Simulation summary

| Crystal | Space group | Case | Functional | Remark | Result | lab value |
|---|---|---|---|---|---|---|
| In3AlAs2P2 | Fmm2 | - | SCAN | doubtful: it includes the strain energy of another functional's geometry | formation energy -0.4 eV/atom | - |
| delafossite CuAlO2 | R-3m | electrons | r²SCAN + spin-orbit coupling | - | Seebeck coefficient at 600 K (doping 1e+18 per cm³) -571 μV/K; Seebeck coefficient at 600 K (doping 1e+19 per cm³) -374 μV/K; Seebeck coefficient at 600 K (doping 1e+20 per cm³) -188 μV/K; Seebeck coefficient at 600 K (doping 1e+21 per cm³) -74 μV/K | - |
| YbGa2 | P6/mmm, no. 191 | - | r2SCAN meta-GGA | - | mean interband ε2 from 800 to 2500 nm 33 | - |
| Sc3IrGa2Al3 | P-62m, no. 189 | - | r2SCAN meta-GGA | - | resistivity times mean free path along worst axis 25.8 ×10⁻¹⁶ Ω m² | - |
| AgAuI6 | P-1, no. 2 | - | r²SCAN+rVV10 | - | electrons per atom (filled shells, Ag 4d) 9.9; band centre from the valence band top (filled shells, Ag 4d) -2.86 eV; electrons per atom (filled shells, Au 5d) 9.4; band centre from the valence band top (filled shells, Au 5d) -4.58 eV; electrons per atom (filled shells, I 5p) 5.1; band centre from the valence band top (filled shells, I 5p) -2.41 eV | - |
| Zn2AsI | I-42d, no. 122 | - | r²SCAN+rVV10 | - | energy above hull 3 meV/atom; cohesive energy 2.35 eV/atom; density 5.16 g/cm³; formation energy with spin-orbit coupling -0.374 eV/atom | - |
| C12H22F3OP | Cc, no. 9 | - | r²SCAN+rVV10 | - | energy above hull 152 meV/atom; cohesive energy 4.29 eV/atom; density 1.35 g/cm³ | - |
| MgAgAs-type LuNiSb | - | temperature: 300 | HSE06 hybrid DFT | - | lattice thermal conductivity along c at 300 K by the Boltzmann equation in HSE06 10.84 W/(m K) | thermal conductivity 5.9 W/(m K) (polycrystal, 300 K, less the electrons' part, laser flash) |